DFT results

With DFT (r2SCAN), we obtain for FNa4 (R-3m) a shear modulus of 6 GPa and a Young's modulus of 15 GPa.

Calculations on CaTe (P6_3/mmc) with hybrid DFT (HSE06) yield a calculated least direct gap of 2.84 eV, a calculated band gap with spin-orbit coupling of 2.12 eV and a calculated least direct gap with spin-orbit coupling of 2.53 eV. In the lab, CaTe (Fm-3m) shows an optical gap of 4.1 eV.

Calculations on Ta8B11 (Imm2) with DFT (r2SCAN) yield a states at Fermi level with spin-orbit coupling of 0.22 per eV per atom and a cohesive energy with spin-orbit coupling of 7.55 eV/atom.

With DFT (r2SCAN), we obtain for NbRuCu4 (F-43m) (remark: metallic, and in good metals electrons carry most of the heat) an electronic thermal conductivity by Wiedemann Franz at 300 K of 29 W/(m K), a bulk over shear modulus of 2.65, a longitudinal sound speed of 5.69 km/s, a transverse sound speed of 2.85 km/s, a mean sound speed of 3.20 km/s, a Debye temperature of 409 K and a minimum lattice thermal conductivity of 1.2 W/(m K).

Calculations on a (010) slab of Cs2NiSb2 (Cmcm) with the study of adsorption in HSE06 (starting from r2SCAN's structures) yield an adsorption energy of CO by HSE06 of -0.14 eV.

Calculations on Ti5MnIr6 (P2/m) with DFT (r2SCAN) (remark: metallic, and in good metals electrons carry most of the heat) yield a bulk over shear modulus of 2.40, a longitudinal sound speed of 5.19 km/s, a transverse sound speed of 2.68 km/s, a mean sound speed of 3.00 km/s, a Debye temperature of 365 K and a minimum lattice thermal conductivity of 0.98 W/(m K).

With r2SCAN+U, we obtain for FeK3O8P2 (P-3m1) a hole mass (in the ab plane) of 4.5 m_e and a hole mass (along c) of 2.6 m_e.

Calculations on Ga2LaMgZn2 (P-3m1) with DFT (r2SCAN) yield a mean Bader basin volume (La) of 23.7 Å³, a mean Bader basin volume (Mg) of 6.4 Å³, a mean Bader basin volume (Zn) of 20.7 Å³ and a mean Bader basin volume (Ga) of 24.0 Å³.